Simulation summary

crystal & space group & system & observed & method & remark & result \\
\hline
ordered SnSe$_{0.8}$S$_{0.2}$ & I4/mmm & 119Sn Mössbauer spectroscopy & - & r2SCAN+rVV10 & - & mean isomer shift against CaSnO3 or SnO2 3.70 mm/s \\
amorphous Si54B35Zr11 oxynitride with 11% N & - & - & - & r2SCAN with HSE06's shift & a learned potential made the glass & calculated Tauc gap 5.571 eV; refractive index at 633 nm 1.612 \\
Mg$_4$NiRhPd$_2$Sb$_4$ & I222 & on the lattice of Mg4NiRhCo2Sb4 & - & r2SCAN meta-GGA & - & density of states within about 0.4 eV of the Fermi level 0.457 states/eV per atom \\
PbSe & R$\bar{3}$m & - & - & r2SCAN+rVV10 & - & lowest optical phonon at the zone centre (negative if imaginary) 31.36 cm⁻¹ \\
VNi$_4$Pd$_2$ & P1 & - & - & r2SCAN meta-GGA & - & states at the Fermi level 1.01 per eV per atom \\
W$_{2}$NbCuTe$_{6}$ & Cmc2$_{1}$, No. 36 & - & - & r2SCAN meta-GGA & - & formation energy -0.18 eV/atom \\
Ba4TeSe3 & I4/mmm & - & - & r2SCAN+rVV10 & - & energy above hull 23 meV/atom; cohesive energy 4.74 eV/atom; density 5.00 g/cm³; formation energy with spin-orbit coupling -2.300 eV/atom \\
MgTiSi$_2$Te$_6$ & R3 & neutral missing Mg atom (VMg), Mg-rich & - & r2SCAN meta-GGA & - & formation energy 3.43 eV \\
Au & Fm$\bar{3}$m & - & volume = 16.88 Å³/atom (293 K, diffraction) & r2SCAN meta-GGA & - & volume 17.6 Å³/atom \\
DyZnAl & P$\bar{6}$2m & - & - & DFT (PBEsol) & - & formation energy -0.44 eV/atom \\
K2NaAlO3 & C2/m & (20-1) surface & - & r2SCAN meta-GGA & - & surface energy 0.53 J/m2 \\
Ca$_6$S$_5$Se & C2/m & -3% uniaxial strain along [100], other dimensions held & - & HSE06 hybrid DFT & - & calculated smallest direct gap 3.856 eV \\
AgIr$_2$Cu & P4/mmm & - & - & HSEsol & - & lowest optical phonon at the zone centre (negative if imaginary) 65.77 cm⁻¹ \\
Rb$_2$TiCl$_2$Br$_4$ & C2/m & - & - & DFT-LDA & doubtful: it includes the strain energy of another functional's geometry & formation energy -1.85 eV/atom \\
huntite-type NdGa$_3$(BO$_3$)$_4$ & - & missing Ga atom (VGa) & - & r2SCAN with HSE06 band edges & - & emission width at 300 K (electron capture at charge -2) 0.90 eV \\
YCoIn$_2$ & Cmcm & - & - & r2SCAN meta-GGA & - & states at the Fermi level 0.62 per eV per atom \\
InSbF$_6$ & C2/m & - & - & HSE06 hybrid DFT & - & calculated least direct gap 4.86 eV; calculated band gap with spin-orbit coupling 4.24 eV; calculated least direct gap with spin-orbit coupling 4.83 eV \\
TlCaMnBr5 & C2/c & - & - & r2SCAN+U+rVV10 shifted to the HSE06 gap & - & onset of direct absorption at 1 per μm 4.95 eV; calculated onset above band gap 0.05 eV; onset of direct absorption at 10 per μm 5.21 eV; direct absorption at 589 nm 0.00 per μm; efficiency of an ideal solar cell 0.5 μm thick by direct absorption 0.0 % \\
La$_2$ZnPtO$_6$ & C2/m & - & - & GW (G0W0@PBE) & - & calculated smallest direct gap 3.119 eV \\
ordered Ga$_{0.875}$Al$_{0.125}$S & P3m1 & - & - & rVV10 & - & hole mass (harmonic mean over directions) 0.399 m_e \\
Sr$_4$TiTa$_3$O$_{12}$ & P4/mmm & (102) surface plane & - & r2SCAN meta-GGA & - & surface energy 1.29 J/m2 \\
MgPd2Cd3 & P6/mmm & - & - & DFT (PBEsol) & - & elastic constant C33 189.3 GPa; elastic constant C44 35.64 GPa; Poisson's ratio (Hill average) 0.365; longitudinal speed of sound in a polycrystal 3.941 km/s; transverse speed of sound in a polycrystal 1.816 km/s; elastic Debye temperature 225.9 K \\
Mg$_2$Ag$_2$Ga$_3$ & C2/m & - & - & r2SCAN meta-GGA & - & elastic constant (C46) 5.3 GPa \\
BaFeRuP$_2$ & I$\bar{4}$m2 & - & - & r2SCAN meta-GGA & - & states at the Fermi level per eV per atom of its element (Ba 5d) 0.063; states at the Fermi level per eV per atom of its element (Fe 3d) 0.44; states at the Fermi level per eV per atom of its element (Ru 4d) 0.39; states at the Fermi level per eV per atom of its element (P 3p) 0.062 \\